Task: estimate the HSE06 result for the (001) surface of CaBiS2F in P4/nmm (ending in S over Bi, from the bulk band edges).
Answer: surface electron affinity (EA) 4.16 eV

Q: What does r2SCAN give for CuGeSiBAs4 in I-4?
A: The magnetization M is 0.00 Bohr magnetons per atom.

Task: estimate the r2SCAN result for the (210) surface plane of Ho-Sc-Ga compound HoScGa in Pnma, orthorhombic.
Answer: work function φ 3.80 eV

Task: estimate the PBEsol result for NaScO2 in I41/amd (remark: without LO-TO splitting).
Answer: maximum zone-center phonon frequency (no LO-TO splitting) 481 cm^-1

Q: What does r²SCAN+D3(BJ) give for BiSeI in P2₁/m, monoclinic?
A: The calculated direct gap E_g,dir is 1.804 eV.
In experiments on BiSeI (Pnma), the smallest direct gap is 1.39 eV (film, room-temperature photoluminescence peak).

Q: What does r²SCAN+rVV10 with HSE06 band edges give for a substitutional P impurity at the Si site in CdCuAgSiTe₄ in I4̄, tetragonal?
A: The trap level E_t − E_v (+/0) is 0.58 eV, the trap depth E_c − E_t (+/0) is 0.58 eV, the trap level E_t − E_v (0/-) is 0.97 eV and the trap depth E_c − E_t (0/-) is 0.20 eV.

Task: estimate the HSE12 result for Hg₂SeTe (100) in Pmn2₁, orthorhombic (thickness t = 6.7 Å) (remark: doubtful: it includes the strain energy of another functional's geometry).
Answer: E_surf 0.16 J m-2

Task: estimate the r²SCAN with HSE06 band edges result for a missing Ga atom in gallium aluminum phosphide GaAlP₂ in R3m, rhombohedral (remark: further charges may be stable).
Answer: FWHM at 300 K of the luminescence from hole capture by a centre of charge -2 0.24 eV

Task: estimate the r²SCAN+rVV10 result for GaZnAsS (112̄0) in R3m, rhombohedral.
Answer: surface ionization energy 5.54 eV

Task: estimate the r2SCAN result for the tantalum vanadium germanide TaVGe in Pnma, orthorhombic.
Answer: bare Drude plasma energy 2.95 eV, unscreened plasma energy (minimum over polarisation directions) 2.49 eV, ħω of the lowest plasmon 20.82 eV, solar absorptivity of the opaque material 43 %, visible light transmission (VLT) through a 10 nm film 24 % and hyperbolic bandwidth 0.00 eV

Q: What does r2SCAN give for the La-Ag-Al compound La₂Ag₂Al in C2/m, monoclinic?
A: The cohesive energy per atom is 3.76 eV/atom and the calculated density is 6.60 g/cc.

Q: What does EAM (force field) give for alpha-PtTi?
A: The lowest q = 0 optical phonon frequency ν_opt (minus sign if imaginary) is 57.39 cm^-1.

Task: estimate the r2SCAN result for CoMoC₂O₄N₂H₈ in P2₁/c, monoclinic.
Answer: shear modulus of elasticity 9 GPa and elastic modulus (E) 23 GPa

Task: estimate the an estimate of Ce³⁺'s light (r²SCAN+U ΔSCF and a learned potential's force constants) result for the barium hafnium oxide Ba₂HfO₄ in I4/mmm, tetragonal.
Answer: Ce(III) luminescence Stokes shift (est.) 0.39 eV and estimated PL linewidth of each Ce(III) doublet component at T = 300 K 253 meV

Q: What does r2SCAN give for CdZnS2 in Cm?
A: The distance to the convex hull is 14 meV per atom, the cohesive energy per atom is 2.99 eV/atom and the calculated density is 4.51 g/cc.

Q: What does r2SCAN give for Ca₂VO₇As in Cm, monoclinic (at a temperature of 300 K)?
A: The thermal-conductivity-weighted median phonon group velocity is 2.8 km/s.